Simulation summary

Within r²SCAN, Y3LuO6 (No. 5) is found to have a calculated band gap E_g of 4.50 eV.
A15 SnNb3 was studied in r²SCAN, where its ΔH_f equals -0.22 eV per atom. As measured, NbSn0.3333 (alloy, Pm-3n) has a formation enthalpy of -21.59 kJ/mol, or -0.1678 eV/atom (298 K, Knudsen effusion mass spectrometry at high temperature).
UOs2 (P63/mmc) was studied in r²SCAN, where its color coordinate L* equals 83, its a* coordinate in CIELAB color space equals 1, its yellowness (b*) equals 1 and its CIELAB chroma C* equals 1.
The (110) surface of C16 Zr2Ni (I4/mcm) (ending in Zr over 2 Ni and, on the other side, ending in 2 Zr over Zr) was studied in r²SCAN, where its γ_avg equals 2.01 J/m^2 and its azimuthally averaged mean surface stress (tensile > 0) equals 1.2 N/m.